DFT results

Calculations on hexagonal niobium diboride with MACE-MPA-0 (machine-learned potential) yield a B0 of 269 GPa. Calculations on rhombohedral Tl3AsS3 in #160 with r2SCAN+rVV10 yield a B0 of 26 GPa. Calculations on monoclinic AgTa4S8 in #6 with r2SCAN+rVV10 yield a B0 of 64 GPa. Calculations on tetragonal Ti2Mn2IrPtAl2 in #115 with r2SCAN meta-GGA yield a B0 of 179 GPa. With r2SCAN meta-GGA, we obtain for orthorhombic NaBaBr3 in #62 a B0 of 27 GPa. Calculations on cubic BaIr4In12 in #229 with r2SCAN meta-GGA yield a B0 of 64 GPa. With SOGGA, we obtain for LiSnAs in R-3m a B0 of 47 GPa. Calculations on cubic YCu3Rh4O12 in #204 with r2SCAN meta-GGA yield a B0 of 239 GPa. With r2SCAN meta-GGA, we obtain for cubic Ta3PdAl2C in #227 a B0 of 216 GPa. With r2SCAN meta-GGA, we obtain for double perovskite Sr2GdSbO6 a B0 of 142 GPa. With r2SCAN meta-GGA, we obtain for NaBO2 in R-3c a B0 of 54 GPa. With r2SCAN meta-GGA, we obtain for tetragonal lithium nitridotungstate in #137 a B0 of 90 GPa. With r2SCAN+rVV10, we obtain for monoclinic aluminium thiophosphate in #14 a B0 of 17 GPa. Calculations on CaEu2SbO6 in P21/c with r2SCAN meta-GGA yield a B0 of 138 GPa. Calculations on orthorhombic V5Ru6Pt in #71 with r2SCAN meta-GGA yield a B0 of 274 GPa. Calculations on Ba3SrAu in Cm with r2SCAN meta-GGA yield a B0 of 12 GPa. Measurements on MgTiO3 (R-3) find a bulk modulus of 161 GPa (single crystal, high-pressure single-crystal X-ray diffraction). With PET-OMAD-S (machine-learned potential), we obtain for geikielite (magnesium titanium trioxide) in #148 a B0 of 168 GPa. Calculations on tetragonal YNbGa in #129 with r2SCAN meta-GGA yield a B0 of 88 GPa. Calculations on triclinic Fe4Mo2O9 in #2 with r2SCAN+U yield a B0 of 207 GPa. Calculations on orthorhombic calcium ruthenium trioxide in #62 with r2SCAN meta-GGA yield a B0 of 194 GPa. With r2SCAN meta-GGA, we obtain for tetragonal TiZn2Ge in #123 a B0 of 118 GPa. Calculations on Y2RhGa in P4/mmm with r2SCAN meta-GGA yield a B0 of 88 GPa. Calculations on monoclinic Y4Te3Se4 in #12 with r2SCAN+rVV10 yield a B0 of 51 GPa. In experiments on CsF (Fm-3m), the bulk modulus is 23.89 GPa (NaCl structure, 298 K, from single-crystal elastic constants). Calculations on rock-salt caesium fluoride with rev-vdW-DF2 yield a B0 of 26 GPa. Calculations on orthorhombic Ba3GeO in #62 with r2SCAN+rVV10 yield a B0 of 42 GPa. With r2SCAN meta-GGA, we obtain for Ta5B6 in Cmmm a B0 of 306 GPa. Calculations on triclinic CuIn4Se6 in #1 with r2SCAN meta-GGA yield a B0 of 26 GPa. Calculations on monoclinic Y8NiAg2 in #12 with r2SCAN meta-GGA yield a B0 of 53 GPa. Calculations on monoclinic MnFe7(PO4)8 in #6 with r2SCAN+U yield a B0 of 60 GPa. With revTPSS, we obtain for hexagonal rhenium tetraboride in #194 a B0 of 328 GPa. Calculations on orthorhombic Co5Al2In in #65 with PET-OMat-S (machine-learned potential) yield a B0 of 158 GPa. With r2SCAN meta-GGA, we obtain for Nd3NbO7 in Pnma a B0 of 128 GPa.